{"formula": "NaPa₃O₈", "sg": "C2/m, no. 12", "case": "gap: HSE06, wavelength: 589, thickness: 500", "xc": "r2SCAN+rVV10 with independent particles and HSE06's gap, at 589 nm", "refractive index n at 589 nm (below the direct band gap)": 2.24, "refractive-index anisotropy Δn at 589 nm (when below the direct energy gap)": 0.079}
{"formula": "γ-tin difluoride", "xc": "DFT-HSE06", "computed smallest valence-to-conduction band separation at the same k-point [eV]": 4.91}
{"formula": "Ti2VFe4Al", "sg": "R-3m", "xc": "DFT-r2SCAN", "calculated density [g/cm^3]": 6.86, "decomposition energy (negative if stable) [meV/atom]": 13, "crystal binding energy relative to isolated atoms [eV/atom]": 4.78}
{"formula": "InGa3As3Sb", "sg": "Pmm2", "xc": "PET-OMat-S (machine-learned potential)", "Voigt–Reuss–Hill shear modulus [GPa]": 29.89, "modulus of elasticity (Hill average) [GPa]": 75.07, "Poisson's ratio (Voigt–Reuss–Hill average)": 0.256, "Vickers hardness (empirical model) [GPa]": 4.513, "polycrystalline longitudinal sound velocity [km/s]": 4.179, "speed of sound (shear waves, polycrystal) [km/s]": 2.393}
{"formula": "orthorhombic dimanganese boride", "xc": "DFT-PBE", "maximum local magnetic moment [μ_B]": 1.13, "magnetization [T]": 0.00, "abs((N_↑ − N_↓)/(N_↑ + N_↓)) at E_F [%]": 0.0}
{"formula": "ThP (thorium monophosphide)", "sg": "Fm-3m, no. 225", "xc": "r2SCAN+rVV10", "calculated density [g/cm^3]": 8.72, "decomposition energy (negative if stable) [meV/atom]": -301, "crystal binding energy relative to isolated atoms [eV/atom]": 6.69, "total DOS at the Fermi energy [per eV per atom]": 0.59, "experiment": "density 8.81 g/cm³ (cubic), cohesive energy 1270 kJ/mol (heats of formation)"}
{"formula": "FeSbO₄ (ferric antimonate)", "sg": "I4₁md, no. 109", "xc": "r2SCAN+rVV10", "calculated density [g/cm^3]": 6.10, "decomposition energy (negative if stable) [meV/atom]": -76, "crystal binding energy relative to isolated atoms [eV/atom]": 4.86, "experiment": "FeSbO4 (rutile, P42/mnm): density 6 g/cm³ (powder)"}
{"formula": "CdZnS₂", "sg": "P-4m2, no. 115", "xc": "PET-OMAD-S (machine-learned potential)", "atomic volume [A^3/atom]": 21.8}
{"formula": "CaHg₂Tl", "sg": "P4/mmm, no. 123", "xc": "DFT-r2SCAN", "atomic volume [A^3/atom]": 26.0}
{"formula": "hexagonal close-packed rhenium", "case": "under biaxial strain of +2.4% in the (0001) plane, other dimensions fixed", "xc": "DFT-PBE", "remark": "doubtful", "average v_F [10⁵ m/s]": 4.405}
{"formula": "YTaBr₂Cl₆", "sg": "P1, no. 1", "case": "+1% uniaxial strain parallel to [001]", "xc": "PBE+D3(BJ)", "remark": "doubtful", "direction-averaged hole mass m_h (harmonic mean) [m_0]": 2.479}
{"formula": "K₂O (dipotassium monoxide)", "sg": "C2/m, no. 12", "xc": "DFT-HSE06", "atomic volume [A^3/atom]": 30.2, "experiment": "K2O (Fm-3m): volume 22.22 Å³/atom (diffraction)"}
{"formula": "Li₃S₂", "sg": "P2₁/c, no. 14", "case": "gap: HSE06, wavelength: 330, thickness: 500", "xc": "r2SCAN with independent particles and HSE06's gap, where absorption reaches 1 per μm", "remark": "by direct transitions alone, 0.67 eV above the indirect gap", "E(α = 1 μm⁻¹) [eV]": 3.47}
{"formula": "SiC", "sg": "R-3m", "xc": "DFT-PBE", "E_f [eV/atom]": -0.12, "experiment": "SiC (cubic, beta, F-43m): formation enthalpy -65.3 kJ/mol (298.15 K)"}
{"formula": "NaCl-type holmium monoantimonide", "xc": "r2SCAN+rVV10", "remark": "4f moments left out", "net spin moment [Bohr magnetons per atom]": 0.00}
{"formula": "TlPdSb₂O₈", "sg": "Immm, no. 71", "xc": "DFT-r2SCAN", "net spin moment [Bohr magnetons per atom]": 0.00}
{"formula": "TiMoC", "sg": "I-4m2, no. 119", "xc": "DFT-PBEsol", "density of states within about 0.2 eV of the Fermi energy [states/eV per atom]": 0.582, "Voigt–Reuss–Hill shear modulus [GPa]": 103.4, "modulus of elasticity (Hill average) [GPa]": 266.7, "C11 [GPa]": 471.6, "C12 [GPa]": 115.5, "C13 [GPa]": 127.2}
{"formula": "Cu₃TiO₄", "sg": "P-1, no. 2", "xc": "DFT-r2SCAN", "shear modulus μ [GPa]": 36, "elastic modulus [GPa]": 97}
{"formula": "PdSnS", "sg": "P2₁3, no. 198", "xc": "DFT-r2SCAN", "calculated density [g/cm^3]": 7.27, "crystal binding energy relative to isolated atoms [eV/atom]": 3.98}
{"formula": "Ti₂CN", "sg": "R-3m, no. 166", "xc": "DFT-PBEsol", "atomic volume [A^3/atom]": 9.6}
{"formula": "RbK₂Au₃As₂", "sg": "R-3m, no. 166", "xc": "r2SCAN+rVV10", "shear modulus μ [GPa]": 13, "elastic modulus [GPa]": 34}
{"formula": "Na₃OsO₄(OH)₂", "sg": "P2₁/m, no. 11", "xc": "DFT-r2SCAN", "E_f [eV/atom]": -1.46}
{"formula": "TaMoC2", "sg": "P4/mmm", "xc": "DFT-r2SCAN", "C13 [GPa]": 145.7, "C33 [GPa]": 683.2, "C44 [GPa]": 171.8, "Poisson's ratio (Voigt–Reuss–Hill average)": 0.246, "polycrystalline longitudinal sound velocity [km/s]": 7.300, "speed of sound (shear waves, polycrystal) [km/s]": 4.235}
{"formula": "NaInSe₂", "sg": "R-3m, no. 166", "xc": "DFT-PBEsol", "Debye temperature from elastic constants [K]": 253.7}